Computed values

- SrV₃O₇ (space group Pmmn): rMGGAC calculated energy gap between occupied and unoccupied states 1.655 eV
- FeAlGe (space group I4mm): r²SCAN calculated band-gap energy 0.00 eV
- ZrTaCu₂Ge₄ (space group P4mm): r²SCAN Ge 4s orbital occupancy per atom 1.4, EF-referenced center of mass of the occupied Ge 4s partial DOS -9.23 eV, Ge 4p orbital occupancy per atom 2.9, EF-referenced center of mass of the occupied Ge 4p partial DOS -3.78 eV
- BaNCOI (space group Pnma), substitutional As impurity at the C site, 1-in-8 replacement: PBEsol substitutional energy 2.89 eV
- Zr₆AlGa₂C₃ (space group C2/m): LAK DOS within ~0.4 eV of EF 0.325 states/eV per atom
- PbZrO₃ (space group P2₁/m), at 16 GPa: PET-OMat-S (machine-learned potential) volume 12.7 Å³ per atom; vs experiment: PbZrO3 (Pbam) at ambient pressure: volume = 14.27 Å³/atom (100 K, diffraction)
- film of Pt₃In on CdTe (001): r2SCAN with HSE06 band edges (remark: this method failed its lab check) electron barrier height 0.48 eV, hole barrier height 0.76 eV
- AgPtO₃ (space group R-3): r²SCAN ρλ figure of merit along the worst transport axis 46.4 ×10⁻¹⁶ Ω m²
- Ag4AuGa4 (space group I4/mmm): r²SCAN mean Bader charge on silver atoms -0.04 e, mean Bader charge on gold atoms -0.49 e, mean Bader charge on gallium atoms 0.16 e
- La₈Sn₃Sb₃ (space group C2), 121Sb Mössbauer parameters: r2SCAN+rVV10 average isomer shift relative to InSb 1.20 mm/s
- K₆HBr₃Cl₂ (space group C2/m): r2SCAN+rVV10 dNN(K–H) 3.00 Å, dNN(K–Cl) 3.12 Å, dNN(K–Br) 3.21 Å
- BaGd₂Se₃ (space group P-3m1): r²SCAN (remark: not the ground state) DOS within ~0.2 eV of EF 0.505 states/eV per atom, spin polarization near the Fermi level -16.23 %, Hill-averaged shear modulus GH 32.67 GPa, Young's modulus (Voigt–Reuss–Hill average) 83.52 GPa, stiffness matrix element C11 101.9 GPa, stiffness matrix element C12 32.73 GPa
- Cs₃Mo₄O₄(PO₄)₃ (space group P1): r2SCAN+U shifted to the HSE06 gap calculated absorption onset relative to the band gap 0.17 eV, direct absorption edge (α = 10 μm⁻¹) 4.16 eV, α at 589 nm (direct transitions only) 0.60 per μm, maximum theoretical PV efficiency for a 0.5-micrometer-thick absorber (direct absorption only) 18.5 %
- Rh₃PtGa₂ (space group P-3m1): PBEsol stiffness matrix element C33 389.3 GPa, stiffness matrix element C44 66.52 GPa, Poisson's ratio (Voigt–Reuss–Hill average) 0.405, polycrystalline longitudinal sound velocity 4.786 km/s, polycrystalline transverse sound velocity 1.909 km/s, elastic-constant Debye temperature TD 267.9 K
- tetragonal CaHCl (001) with a fcc Au (111) overlayer: r2SCAN+rVV10 closest atomic contact across the interface 3.11 Å, dipole potential step across the interface 0.722 eV
- AgZnAl₂ (space group R-3m): r²SCAN formation enthalpy 0.00 eV atom⁻¹
- Cs₂AgAsSe₄ (space group P-1): r2SCAN+rVV10 principal component of the electric field gradient at the silver site 7.34 ×10²¹ V/m², Ag quadrupolar asymmetry parameter ηQ 0.63, principal component of the electric field gradient at the arsenic site -1.60 ×10²¹ V/m², As quadrupolar asymmetry parameter ηQ 0.88, As quadrupolar coupling magnitude 12.0 MHz, highest-frequency As NQR line 6.73 MHz
- CsCu₆O₈ (space group P4₂/nmc): r²SCAN shear elastic modulus 8 GPa, E 21 GPa
- amorphous Si48Ba29Nb23 oxide: r2SCAN+rVV10 (remark: a learned potential made the glass; this method failed its lab check; its conductivities tend to be low) thermal conductivity at 600 K from Allen-Feldman theory 0.624 W/m·K
- Sr₈As₅Br (space group I-4): r2SCAN+rVV10 electron density-of-states effective mass 0.35 m_e, Nc at 300 K 5.1e+18 cm⁻³, energy of the next conduction band above the lowest one 0.22 eV, hole effective mass mp* 0.85 m_e, density-of-states mass md* for holes 1.3 m_e, effective density of states at the valence band edge at 300 K 3.8e+19 cm⁻³
- Cs2TlCd2Br7 (space group I4/mmm): r2SCAN+rVV10 distance to the convex hull 43 meV per atom, cohesive energy (E_coh) 2.78 eV atom⁻¹, D_calc 4.97 g/cm3, E_form (SOC) -1.345 eV atom⁻¹
- ScHfCo10 (space group Pmmm): r²SCAN Co–Co nearest-neighbor distance 2.36 Å, dNN(Sc–Co) 2.73 Å, dNN(Hf–Co) 2.74 Å
- La2AlBr3 (space group P-3m1): r2SCAN, from the optical spectrum Drude plasma frequency 2.11 eV
- Li₂HgBi (space group Fm-3m), (110) facet: r2SCAN+rVV10 vacuum work function 3.97 eV
- Zr₂₀Si₁₃ (space group P2/m): r²SCAN Zr 4d contribution to N(EF) in states per eV per Zr atom 0.66, Si 3p contribution to N(EF) in states per eV per Si atom 0.093
- NbS (space group I4₁md): r²SCAN K0 189 GPa
- BiMnSe₂Br (space group C2/m): r2SCAN+rVV10 shifted to the HSE06 gap refractive index (589 nm, 26° from c) 3.12, principal refractive index at 589 nm (40° from a) 3.63, index of refraction at 32° to the b-axis for a wavelength of 589 nm 3.68
- Ru₃CoNi₂ (space group Cm), (010) facet, film 5.2 angstroms in thickness: PBEsol+DMFT largest paramagnetic-state d-shell local moment at long times 1.035 μ_B, largest instantaneous d-electron local moment 1.717 μ_B, QP mass enhancement 1.804
- Hg₃SeS₂ (space group Cc): r2SCAN+rVV10 calculated band-gap energy 0.00 eV
- ZrGa (space group Cmcm): r²SCAN formation enthalpy -0.72 eV atom⁻¹
- SrGaN (space group P4/nmm): PET-OMAD-S (machine-learned potential) volume 18.1 Å³ per atom
- LiIn₂AsTe₂ (space group I-4m2): PBEsol+D3 lowest zone-center optical phonon frequency (negative if imaginary) 27.82 cm⁻¹